First-principles data

Within r2SCAN, Cs2NaAsO4 (space group P21/m, No. 11) is found to have a vibrational entropy S_vib at T = 50 K of 40.8 J/(mol K), a vibrational entropy S_vib at T = 100 K of 98.4 J/(mol K), a vibrational entropy S_vib at T = 200 K of 184.8 J/(mol K), a vibrational entropy S_vib at T = 298 K of 247.2 J/(mol K), a vibrational entropy S_vib at T = 600 K of 371.2 J/(mol K) and a vibrational entropy S_vib at T = 1000 K of 468.8 J/(mol K).

CsAcMo2O8 (space group P-3m1, No. 164) was studied in r2SCAN, where its vibrational entropy S_vib at T = 50 K equals 78 J/(mol K), its vibrational entropy S_vib at T = 100 K equals 161 J/(mol K), its vibrational entropy S_vib at T = 200 K equals 283 J/(mol K), its vibrational entropy S_vib at T = 298 K equals 371 J/(mol K), its vibrational entropy S_vib at T = 600 K equals 550 J/(mol K) and its vibrational entropy S_vib at T = 1000 K equals 695 J/(mol K).

Within r2SCAN+rVV10, alpha-UO2(OH)2 is found to have a vibrational entropy S_vib at T = 50 K of 10.5 J/(mol K), a vibrational entropy S_vib at T = 100 K of 32.9 J/(mol K), a vibrational entropy S_vib at T = 200 K of 78.4 J/(mol K), a vibrational entropy S_vib at T = 298 K of 116.9 J/(mol K), a vibrational entropy S_vib at T = 600 K of 203.7 J/(mol K) and a vibrational entropy S_vib at T = 1000 K of 278.6 J/(mol K). Measurements on UO2(OH)2 (Cmce) find a standard entropy of 128.1 J/(mol K) (α, orthorhombic, 298.15 K, adiabatic calorimetry).

Ag6ZrF12 (space group R-3) was studied in r2SCAN, where its vibrational entropy S_vib at T = 50 K equals 114 J/(mol K), its vibrational entropy S_vib at T = 100 K equals 279 J/(mol K), its vibrational entropy S_vib at T = 200 K equals 524 J/(mol K), its vibrational entropy S_vib at T = 298 K equals 692 J/(mol K), its vibrational entropy S_vib at T = 600 K equals 1007 J/(mol K) and its vibrational entropy S_vib at T = 1000 K equals 1246 J/(mol K).

Gd3MnGaS7 (space group P63) was studied in r2SCAN, where its vibrational entropy S_vib at T = 50 K equals 41 J/(mol K), its vibrational entropy S_vib at T = 100 K equals 125 J/(mol K), its vibrational entropy S_vib at T = 200 K equals 274 J/(mol K), its vibrational entropy S_vib at T = 298 K equals 378 J/(mol K), its vibrational entropy S_vib at T = 600 K equals 578 J/(mol K) and its vibrational entropy S_vib at T = 1000 K equals 730 J/(mol K).

LaOBr (space group P4/nmm, No. 129) was studied in r2SCAN, where its vibrational entropy S_vib at T = 50 K equals 12.3 J/(mol K), its vibrational entropy S_vib at T = 100 K equals 36.0 J/(mol K), its vibrational entropy S_vib at T = 200 K equals 72.9 J/(mol K), its vibrational entropy S_vib at T = 298 K equals 98.7 J/(mol K), its vibrational entropy S_vib at T = 600 K equals 147.9 J/(mol K) and its vibrational entropy S_vib at T = 1000 K equals 185.7 J/(mol K).

Gd5Ru2O12 (space group C2/m, No. 12) was studied in r2SCAN, where its vibrational entropy S_vib at T = 50 K equals 27 J/(mol K), its vibrational entropy S_vib at T = 100 K equals 101 J/(mol K), its vibrational entropy S_vib at T = 200 K equals 258 J/(mol K), its vibrational entropy S_vib at T = 298 K equals 395 J/(mol K), its vibrational entropy S_vib at T = 600 K equals 686 J/(mol K) and its vibrational entropy S_vib at T = 1000 K equals 920 J/(mol K).

Within r2SCAN+rVV10, Ba2Ag2NpS5 (space group C2/m, No. 12) is found to have a vibrational entropy S_vib at T = 50 K of 59 J/(mol K), a vibrational entropy S_vib at T = 100 K of 148 J/(mol K), a vibrational entropy S_vib at T = 200 K of 284 J/(mol K), a vibrational entropy S_vib at T = 298 K of 376 J/(mol K), a vibrational entropy S_vib at T = 600 K of 545 J/(mol K) and a vibrational entropy S_vib at T = 1000 K of 671 J/(mol K).

Sr2Mg17 (space group P63/mmc, No. 194) was studied in r2SCAN, where its vibrational entropy S_vib at T = 50 K equals 53 J/(mol K), its vibrational entropy S_vib at T = 100 K equals 200 J/(mol K), its vibrational entropy S_vib at T = 200 K equals 452 J/(mol K), its vibrational entropy S_vib at T = 298 K equals 625 J/(mol K), its vibrational entropy S_vib at T = 600 K equals 946 J/(mol K) and its vibrational entropy S_vib at T = 1000 K equals 1186 J/(mol K).

Sr2Mn2O4Se (space group Pnma) was studied in r2SCAN, where its vibrational entropy S_vib at T = 50 K equals 22.5 J/(mol K), its vibrational entropy S_vib at T = 100 K equals 71.1 J/(mol K), its vibrational entropy S_vib at T = 200 K equals 157.5 J/(mol K), its vibrational entropy S_vib at T = 298 K equals 225.0 J/(mol K), its vibrational entropy S_vib at T = 600 K equals 365.4 J/(mol K) and its vibrational entropy S_vib at T = 1000 K equals 476.1 J/(mol K).

Cs2NaCoF6 (space group C2/m) was studied in r2SCAN+U, where its vibrational entropy S_vib at T = 50 K equals 42 J/(mol K), its vibrational entropy S_vib at T = 100 K equals 113 J/(mol K), its vibrational entropy S_vib at T = 200 K equals 232 J/(mol K), its vibrational entropy S_vib at T = 298 K equals 317 J/(mol K), its vibrational entropy S_vib at T = 600 K equals 481 J/(mol K) and its vibrational entropy S_vib at T = 1000 K equals 606 J/(mol K).

Within r2SCAN, PbFCl-type CaHCl (space group P4/nmm) is found to have a vibrational entropy S_vib at T = 50 K of 4.5 J/(mol K), a vibrational entropy S_vib at T = 100 K of 19.5 J/(mol K), a vibrational entropy S_vib at T = 200 K of 46.5 J/(mol K), a vibrational entropy S_vib at T = 298 K of 66.0 J/(mol K), a vibrational entropy S_vib at T = 600 K of 107.7 J/(mol K) and a vibrational entropy S_vib at T = 1000 K of 142.8 J/(mol K).

Cu2InAlSe4 (space group I-4) was studied in r2SCAN, where its vibrational entropy S_vib at T = 50 K equals 42.4 J/(mol K), its vibrational entropy S_vib at T = 100 K equals 112.0 J/(mol K), its vibrational entropy S_vib at T = 200 K equals 219.2 J/(mol K), its vibrational entropy S_vib at T = 298 K equals 292.0 J/(mol K), its vibrational entropy S_vib at T = 600 K equals 427.2 J/(mol K) and its vibrational entropy S_vib at T = 1000 K equals 528.0 J/(mol K).

Within r2SCAN, ordered Ba0.5Sr0.5ZnOSe (space group P3m1, No. 156) is found to have a vibrational entropy S_vib at T = 50 K of 16.8 J/(mol K), a vibrational entropy S_vib at T = 100 K of 49.2 J/(mol K), a vibrational entropy S_vib at T = 200 K of 99.2 J/(mol K), a vibrational entropy S_vib at T = 298 K of 134.0 J/(mol K), a vibrational entropy S_vib at T = 600 K of 200.0 J/(mol K) and a vibrational entropy S_vib at T = 1000 K of 250.4 J/(mol K).

Within r2SCAN+rVV10, MgGa2I8 (space group C2/m, No. 12) is found to have a vibrational entropy S_vib at T = 50 K of 136 J/(mol K), a vibrational entropy S_vib at T = 100 K of 268 J/(mol K), a vibrational entropy S_vib at T = 200 K of 436 J/(mol K), a vibrational entropy S_vib at T = 298 K of 540 J/(mol K), a vibrational entropy S_vib at T = 600 K of 729 J/(mol K) and a vibrational entropy S_vib at T = 1000 K of 868 J/(mol K).

Within r2SCAN, Ba4In6O13 (space group Iba2) is found to have a vibrational entropy S_vib at T = 50 K of 60 J/(mol K), a vibrational entropy S_vib at T = 100 K of 193 J/(mol K), a vibrational entropy S_vib at T = 200 K of 435 J/(mol K), a vibrational entropy S_vib at T = 298 K of 616 J/(mol K), a vibrational entropy S_vib at T = 600 K of 980 J/(mol K) and a vibrational entropy S_vib at T = 1000 K of 1265 J/(mol K).

Cu(PF6)F (space group Imma) was studied in r2SCAN, where its vibrational entropy S_vib at T = 50 K equals 27.9 J/(mol K), its vibrational entropy S_vib at T = 100 K equals 66.6 J/(mol K), its vibrational entropy S_vib at T = 200 K equals 135.9 J/(mol K), its vibrational entropy S_vib at T = 298 K equals 194.4 J/(mol K), its vibrational entropy S_vib at T = 600 K equals 324.9 J/(mol K) and its vibrational entropy S_vib at T = 1000 K equals 432.9 J/(mol K).

Within r2SCAN, La2O (space group P4/mmm) is found to have a vibrational entropy S_vib at T = 50 K of 19.8 J/(mol K), a vibrational entropy S_vib at T = 100 K of 48.9 J/(mol K), a vibrational entropy S_vib at T = 200 K of 90.6 J/(mol K), a vibrational entropy S_vib at T = 298 K of 118.2 J/(mol K), a vibrational entropy S_vib at T = 600 K of 168.9 J/(mol K) and a vibrational entropy S_vib at T = 1000 K of 206.7 J/(mol K).

Within r2SCAN+U, monoclinic FePO4 (space group P21/c, No. 14) is found to have a vibrational entropy S_vib at T = 50 K of 6.6 J/(mol K), a vibrational entropy S_vib at T = 100 K of 25.2 J/(mol K), a vibrational entropy S_vib at T = 200 K of 65.4 J/(mol K), a vibrational entropy S_vib at T = 298 K of 100.2 J/(mol K), a vibrational entropy S_vib at T = 600 K of 180.0 J/(mol K) and a vibrational entropy S_vib at T = 1000 K of 249.6 J/(mol K). Measurements on FePO4 (P3121) find a standard entropy of 122.2 J/(mol K) (298.15 K, PPMS calorimetry).

Within r2SCAN, Nb2F5 (space group Im-3m, No. 229) is found to have a vibrational entropy S_vib at T = 50 K of 10.5 J/(mol K), a vibrational entropy S_vib at T = 100 K of 38.5 J/(mol K), a vibrational entropy S_vib at T = 200 K of 102.2 J/(mol K), a vibrational entropy S_vib at T = 298 K of 155.4 J/(mol K), a vibrational entropy S_vib at T = 600 K of 265.3 J/(mol K) and a vibrational entropy S_vib at T = 1000 K of 351.4 J/(mol K).

KEuPdO3 (space group C2/m, No. 12) was studied in r2SCAN, where its vibrational entropy S_vib at T = 50 K equals 13.2 J/(mol K), its vibrational entropy S_vib at T = 100 K equals 46.8 J/(mol K), its vibrational entropy S_vib at T = 200 K equals 111.0 J/(mol K), its vibrational entropy S_vib at T = 298 K equals 159.0 J/(mol K), its vibrational entropy S_vib at T = 600 K equals 255.0 J/(mol K) and its vibrational entropy S_vib at T = 1000 K equals 329.4 J/(mol K).

Within r2SCAN, Na2SO4 (space group Cmcm, No. 63) is found to have a vibrational entropy S_vib at T = 50 K of 14.0 J/(mol K), a vibrational entropy S_vib at T = 100 K of 47.6 J/(mol K), a vibrational entropy S_vib at T = 200 K of 106.4 J/(mol K), a vibrational entropy S_vib at T = 298 K of 151.2 J/(mol K), a vibrational entropy S_vib at T = 600 K of 248.5 J/(mol K) and a vibrational entropy S_vib at T = 1000 K of 330.4 J/(mol K). Measurements on it find a standard entropy of 37.03 cal/(mol K) (III, 298.15 K, metastable phase).

Within r2SCAN, BP (space group R-3m, No. 166) is found to have a vibrational entropy S_vib at T = 50 K of 0.2 J/(mol K), a vibrational entropy S_vib at T = 100 K of 2.0 J/(mol K), a vibrational entropy S_vib at T = 200 K of 10.2 J/(mol K), a vibrational entropy S_vib at T = 298 K of 19.8 J/(mol K), a vibrational entropy S_vib at T = 600 K of 45.6 J/(mol K) and a vibrational entropy S_vib at T = 1000 K of 68.8 J/(mol K). Measurements on BP (zincblende, F-43m) find a standard entropy of 26.8 J/(mol K) (298.15 K).

BiSnO2F (space group P21/m, No. 11) was studied in r2SCAN, where its vibrational entropy S_vib at T = 50 K equals 19.0 J/(mol K), its vibrational entropy S_vib at T = 100 K equals 49.5 J/(mol K), its vibrational entropy S_vib at T = 200 K equals 102.5 J/(mol K), its vibrational entropy S_vib at T = 298 K equals 143.0 J/(mol K), its vibrational entropy S_vib at T = 600 K equals 223.5 J/(mol K) and its vibrational entropy S_vib at T = 1000 K equals 285.5 J/(mol K).

Within r2SCAN, TaMnIrAl (space group F-43m, No. 216) is found to have a vibrational entropy S_vib at T = 50 K of 6.0 J/(mol K), a vibrational entropy S_vib at T = 100 K of 27.6 J/(mol K), a vibrational entropy S_vib at T = 200 K of 73.6 J/(mol K), a vibrational entropy S_vib at T = 298 K of 107.6 J/(mol K), a vibrational entropy S_vib at T = 600 K of 173.6 J/(mol K) and a vibrational entropy S_vib at T = 1000 K of 224.0 J/(mol K).

Within r2SCAN, hexagonal Li3Sb (space group P63/mmc) is found to have a vibrational entropy S_vib at T = 50 K of 10.8 J/(mol K), a vibrational entropy S_vib at T = 100 K of 33.6 J/(mol K), a vibrational entropy S_vib at T = 200 K of 77.2 J/(mol K), a vibrational entropy S_vib at T = 298 K of 110.0 J/(mol K), a vibrational entropy S_vib at T = 600 K of 175.2 J/(mol K) and a vibrational entropy S_vib at T = 1000 K of 225.2 J/(mol K).

MgRu2O6 (space group P-31m, No. 162) was studied in r2SCAN, where its vibrational entropy S_vib at T = 50 K equals 8.1 J/(mol K), its vibrational entropy S_vib at T = 100 K equals 33.3 J/(mol K), its vibrational entropy S_vib at T = 200 K equals 98.1 J/(mol K), its vibrational entropy S_vib at T = 298 K equals 157.5 J/(mol K), its vibrational entropy S_vib at T = 600 K equals 290.7 J/(mol K) and its vibrational entropy S_vib at T = 1000 K equals 399.6 J/(mol K).

Li2Ni3AsO8 (space group R-3, No. 148) was studied in r2SCAN+U, where its vibrational entropy S_vib at T = 50 K equals 6 J/(mol K), its vibrational entropy S_vib at T = 100 K equals 28 J/(mol K), its vibrational entropy S_vib at T = 200 K equals 105 J/(mol K), its vibrational entropy S_vib at T = 298 K equals 189 J/(mol K), its vibrational entropy S_vib at T = 600 K equals 389 J/(mol K) and its vibrational entropy S_vib at T = 1000 K equals 556 J/(mol K).

Na3CoO3 (space group P-1, No. 2) was studied in r2SCAN+U, where its vibrational entropy S_vib at T = 50 K equals 9.1 J/(mol K), its vibrational entropy S_vib at T = 100 K equals 40.6 J/(mol K), its vibrational entropy S_vib at T = 200 K equals 108.5 J/(mol K), its vibrational entropy S_vib at T = 298 K equals 163.1 J/(mol K), its vibrational entropy S_vib at T = 600 K equals 273.0 J/(mol K) and its vibrational entropy S_vib at T = 1000 K equals 359.8 J/(mol K).

Within r2SCAN, Al2CO (space group P-4m2) is found to have a vibrational entropy S_vib at T = 50 K of 0.8 J/(mol K), a vibrational entropy S_vib at T = 100 K of 6.4 J/(mol K), a vibrational entropy S_vib at T = 200 K of 27.2 J/(mol K), a vibrational entropy S_vib at T = 298 K of 49.6 J/(mol K), a vibrational entropy S_vib at T = 600 K of 104.4 J/(mol K) and a vibrational entropy S_vib at T = 1000 K of 151.6 J/(mol K).

Within r2SCAN+rVV10, C6H4Cl2N2NiO (space group P2/c, No. 13) is found to have a vibrational entropy S_vib at T = 50 K of 19 J/(mol K), a vibrational entropy S_vib at T = 100 K of 61 J/(mol K), a vibrational entropy S_vib at T = 200 K of 141 J/(mol K), a vibrational entropy S_vib at T = 298 K of 206 J/(mol K), a vibrational entropy S_vib at T = 600 K of 371 J/(mol K) and a vibrational entropy S_vib at T = 1000 K of 528 J/(mol K).

Ag2TiTeO6 (space group R3, No. 146) was studied in r2SCAN, where its vibrational entropy S_vib at T = 50 K equals 33 J/(mol K), its vibrational entropy S_vib at T = 100 K equals 83 J/(mol K), its vibrational entropy S_vib at T = 200 K equals 169 J/(mol K), its vibrational entropy S_vib at T = 298 K equals 240 J/(mol K), its vibrational entropy S_vib at T = 600 K equals 391 J/(mol K) and its vibrational entropy S_vib at T = 1000 K equals 513 J/(mol K).